First-principles data

Calculations on V_F in iridium trifluoride [R-3c, rhombohedral] with DD-RSH-CAM yield a (+1/0) charge transition level above the VBM of 0.35 eV, a (+1/0) charge transition level below the CBM of 4.59 eV, a (0/-1) charge transition level above the VBM of 2.26 eV and a (0/-1) charge transition level below the CBM of 2.68 eV.
With r²SCAN, we obtain for NaAgSiF6 [P312, trigonal] an electron effective mass of 0.66 m_e.
Calculations on ZrW13B14 [C2, monoclinic] with HSE06 yield a density of states within about 0.4 eV of the Fermi energy of 0.303 states/eV per atom.
With r²SCAN, we obtain for ZrCu5Sb [P4/mmm] a crystal density of 7.812 g/cm3, a mean NN distance of 2.695 angstrom, an a-axis length of 3.862 angstrom, a unit-cell parameter c of 7.564 angstrom and an average first-shell bond length around the Cu site of 2.719 angstrom.
Calculations on La3Cu2Ag2 [C2/m, monoclinic] with r²SCAN yield a compression modulus of 57 GPa.
With r²SCAN, we obtain for SrAg4 [I4/mmm, tetragonal] (+0.8% biaxial strain in the (100) plane) an atomic volume of 23.3 A^3/atom.
Calculations on Si_Al in CuZn2AlSe4 [I-42m, tetragonal] (in the growth that favours it most) with r2SCAN with HSE06 band edges (remark: further charges may be stable) yield a ΔHf (EF = E_VBM + Eg/2) of 0.68 eV.
Calculations on TiNb3N4 [Pm-3m] with r²SCAN yield a crystal density of 7.60 g/cm3, an energy above the convex hull of competing phases of 178 meV atom⁻¹, a cohesive energy Ec of 6.70 eV/atom and a density of states at the Fermi energy of 0.46 per eV per atom.
With RPBE, we obtain for the (105) surface of Tl2BiTe3 [Immm] a specific surface energy of 0.05 J/m2.
With r2SCAN+rVV10 shifted to the HSE06 gap, we obtain for Cs2TeS3 [P21/c] a threshold energy for direct absorption of 1 per micrometer of 3.48 eV, a calculated excess of the optical onset over the energy gap of 0.11 eV, a threshold energy for direct absorption of 10 per micrometer of 3.70 eV, a direct optical absorption coefficient α at λ = 589 nm of 0.00 per μm and an ideal solar cell efficiency for a 0.5 μm thick absorber with direct absorption only of 1.4 %.
With r2SCAN+U, we obtain for Ce2U3O10 [P-1] a formation energy per atom of -3.74 eV/atom.
Calculations on Lu2Cr2C3 [C2/m, monoclinic] with r²SCAN yield a lutetium 5d density of states at the Fermi energy per eV per lutetium atom of 0.24, a lutetium 4f density of states at the Fermi energy per eV per lutetium atom of 0.004, a chromium 3d density of states at the Fermi energy per eV per chromium atom of 0.82 and a carbon 2p density of states at the Fermi energy per eV per carbon atom of 0.082.
With r²SCAN, we obtain for BaPd2Ag [R-3m, rhombohedral] a Ba 5p electron count per atom (filled states) of 6.0, a DOS-weighted average of E − EF over occupied Ba 5p states of -13.76 eV, a Pd 4d electron count per atom (filled states) of 9.6, a DOS-weighted average of E − EF over occupied Pd 4d states of -2.38 eV, an Ag 4d electron count per atom (filled states) of 9.8 and a DOS-weighted average of E − EF over occupied Ag 4d states of -4.60 eV.
With r²SCAN, we obtain for Y3RhIr2ZnSn2 [Amm2] a ρλ along the worst axis of 48.2 ×10⁻¹⁶ Ω m².
Calculations on C11H14Cl2N2Sn [P-1, triclinic] with r2SCAN+rVV10 shifted to the HSE06 gap yield a refractive index extrapolated to infinite wavelength of 1.81, an ε∞ of 3.27, an index of refraction at 589 nm of 1.87, a long-wavelength refractive-index anisotropy of 0.313, a double refraction for 589 nm light of 0.370 and a reciprocal dispersive power of 18.
Calculations on parageorgbokiite (Cu5O2(SeO3)2Cl2) with r2SCAN+U yield a T_MFA of 96 K, a TCW of -3.4 K, a total magnon bandwidth W_mag of 81 meV and a max. magnon speed of 8.6 km/s.
With r²SCAN, we obtain for YbSbO3 [R-3] a calculated smallest direct gap of 0.45 eV and a bandgap calculated with spin–orbit coupling (SOC) of 0.43 eV.
Calculations on gadolinium aluminate [Pm-3m, cubic] with r²SCAN yield a dE_g/dP of 18.4 meV/GPa, a calculated slope of Eg versus the natural logarithm of volume of -4.07 eV, a calculated volume deformation potential of the minimum direct band gap of -3.73 eV, a normalized volume derivative of the magnetic moment, (V/M)(dM/dV) of 0.02 and a bulk modulus B of 222 GPa. As measured, GdAlO3 (orthorhombic perovskite, Pnma) has a bulk modulus of 191 GPa (single crystal, single-crystal XRD).
With r²SCAN, we obtain for a dilute Ga dopant in iron monosilicide [Pm-3m, cubic] a solution energy of Ga relative to its pure element of 0.09 eV, a gallium solution energy E_sol at saturation of 0.17 eV, a volume change per Ga solute atom of 2.1 Å3 and a ΔH_sol(saturation) − ΔH_sol(elemental reference) of 0.09 eV.
With r2SCAN+U, we obtain for LiFe(SeO4)2 [C2/m, monoclinic] a b-axis hole mass mh,b of 1.6 m_e, a mh* (15° from c*) of 4.8 m_e and a hole effective mass mh* at 15° from [100] of 18 m_e.
With r2SCAN+U, we obtain for BaVF4 [Cmcm] (remark: has imaginary modes) a most negative vibrational frequency of the lattice of -93 cm-1, a high-frequency edge of the phonon DOS of 600 cm-1 and a zone-center wavenumber νLO of the highest longitudinal mode of 600 cm-1.
Calculations on CaYAg2 [P4/mmm, tetragonal] with r²SCAN (remark: metallic, and in good metals electrons carry most of the heat) yield a B/G of 2.49, a longitudinal elastic wave velocity (vl) of 3.83 km/s, a vt of 1.96 km/s, a vm of 2.20 km/s, a Debye temperature of 226 K and a minimum lattice contribution to the thermal conductivity of 0.52 W/m·K.
Calculations on BaSrBi2O6 [P21, monoclinic] with r2SCAN with spin–orbit coupling (remark: The undoped crystal's own electrons and holes change the coefficient by 10 μV/K or more up to 10¹⁸ per cm³ at 600 K and up to 10¹⁹ at 900 K, and the second set's often at heavier doping and lower temperature too. Those values, of which some even have their sign reversed, hang on the gap, and on giving electrons and holes the same relaxation time. r2SCAN usually makes a gap too narrow. HSE06 gives these bands a gap of 1.00 eV) yield a σ/τ (undoped, 600 K) of 0.029 ×10¹⁸ per Ω m s and a σ/τ (undoped, 900 K) of 0.35 ×10¹⁸ per Ω m s.
With r²SCAN, we obtain for Cu5Zn4Al [P4/mmm, tetragonal] (remark: metallic, and in good metals electrons carry most of the heat) a B/G of 3.09, a longitudinal elastic wave velocity (vl) of 4.93 km/s, a vt of 2.34 km/s, a vm of 2.63 km/s, a Debye temperature of 338 K and a minimum lattice contribution to the thermal conductivity of 0.99 W/m·K.
With r2SCAN+rVV10, we obtain for Rb4TeSe [P4/mmm, tetragonal] an electron mass m* in the basal (ab) plane of 0.34 m_e and a me*[001] of 0.32 m_e.
With r²SCAN, we obtain for Ti3MnRh2Ga3 [P-62m, hexagonal] an interband imaginary permittivity ε″ at 3 eV of 23 and an interband imaginary permittivity ε″ at 5 eV of 10.
Calculations on CoSeO4·5H2O [P-1] with r2SCAN+U+rVV10 yield an atomic volume of 8.8 A^3/atom.
With r²SCAN, we obtain for W2FeAl2Si4 [I4/mmm, tetragonal] a maximum local magnetic moment of 1.32 Bohr magnetons, a saturation magnetic polarisation Js of 0.00 T, a magnitude of the spin polarization at the Fermi level of 0.00 % and a lowest energy among non-FM spin configurations, referenced to FM of -37 meV per magnetic atom.
With PBEsol, we obtain for AlIn2Sb3 [Imm2, orthorhombic] (-2% uniaxial strain along [100]) a calculated VBM–CBM gap of 0.00 eV.
Calculations on Zr4SnSb7 [Pm, monoclinic] with r²SCAN yield a bandgap calculated with spin–orbit coupling (SOC) of 0.00 eV.
Calculations on Mg2IrH5 [I4mm] with r2SCAN shifted to the HSE06 gap yield a calculated excess of the optical onset over the energy gap of 1.89 eV, a threshold energy for direct absorption of 10 per micrometer of 3.22 eV, a direct optical absorption coefficient α at λ = 589 nm of 0.00 per μm and an ideal solar cell efficiency for a 0.5 μm thick absorber with direct absorption only of 1.0 %.
Calculations on interstitial O in Ge(TeO3)2 [P21/c] with HSE06 (remark: further charges may be stable) yield a (+1/0) charge transition level above the VBM of 1.20 eV, a (+1/0) charge transition level below the CBM of 4.18 eV, a (0/-2) charge transition level above the VBM of 3.28 eV and a (0/-2) charge transition level below the CBM of 2.10 eV.